Computed values

1. Al2 Sr1 [P6/mmm]: PBEsol (remark: doubtful) cell volume per atom 25.7 A^3/atom
2. In3AlP2As2 [Amm2]: PBEsol cell volume per atom 25.4 A^3/atom
3. NaGa2UBr8 [P2/m]: r2SCAN+rVV10 cell volume per atom 32.4 A^3/atom
4. Co2FeAl [Fm-3m]: r2SCAN cell volume per atom 11.3 A^3/atom
5. Be2 I1 Sb1 [I4̄2d]: HSE06+D3 cell volume per atom 22.4 A^3/atom
6. K1 O3 Ta1 [Pm3̄m], (110)-plane biaxial strain: -1%: r2SCAN cell volume per atom 12.6 A^3/atom; vs experimental value: unstrained K1 O3 Ta1 (Pm-3m): volume = 12.69 Å³/atom (298 K, diffraction)
7. CoCu [P-3m1], at 10 GPa: PET-OMat-S (machine-learned potential) cell volume per atom 10.7 A^3/atom
8. Heusler YMgZn₂: r2SCAN cell volume per atom 19.5 A^3/atom
9. Ag1 Na3 O2 [Ibam]: HSE06 cell volume per atom 14.6 A^3/atom; vs experimental value: volume = 14.68 Å³/atom (diffraction)
10. Si3 W4 [P4mm]: r2SCAN cell volume per atom 14.3 A^3/atom
11. Li1 Rb1 Te1 [P4/nmm]: PBEsol cell volume per atom 31.3 A^3/atom
12. LaFe2AmO6 [Pmn21]: r2SCAN+U cell volume per atom 12.0 A^3/atom
13. Ga3 La1 O6 [I4₁/acd]: r2SCAN cell volume per atom 12.2 A^3/atom
14. Na6 P2 Pd1 [R3̄m]: r2SCAN cell volume per atom 21.4 A^3/atom
15. ordered Sc₀.₅Al₀.₅N [I4₁/amd], (110)-plane biaxial strain: -3%: mBEEF cell volume per atom 9.6 A^3/atom
16. ψ-Au₃In₂, (101̄0)-plane biaxial strain: -0.8%: MACE-MPA-0 (machine-learned potential) cell volume per atom 22.1 A^3/atom
17. Ba1 O3 Pd1 [P6₃mc]: MACE-MPA-0 (machine-learned potential) cell volume per atom 15.9 A^3/atom
18. Mn2Au4Ni3 [C2/m]: PBEsol cell volume per atom 14.0 A^3/atom
19. Au6 Ce3 Sn5 [Pmmn]: r2SCAN cell volume per atom 23.3 A^3/atom
20. Al3 Ge2 K4 Li1 Na2 O12 [P1]: r2SCAN cell volume per atom 14.1 A^3/atom
21. K3 Lu2 Te6 Y1 [C2/m]: HSE06 cell volume per atom 35.0 A^3/atom
22. Ni8 Re1 [I4/mmm]: MACE-MPA-0 (machine-learned potential) cell volume per atom 11.3 A^3/atom
23. S3 Se5 [P1], 4 GPa: r2SCAN+D3(BJ) cell volume per atom 23.2 A^3/atom
24. Ca1 Ge1 O3 [I4₁/a]: HSE06 cell volume per atom 12.2 A^3/atom; vs experimental value: Ca1 Ge1 O3 (Pnma): volume = 10.32 Å³/atom (diffraction)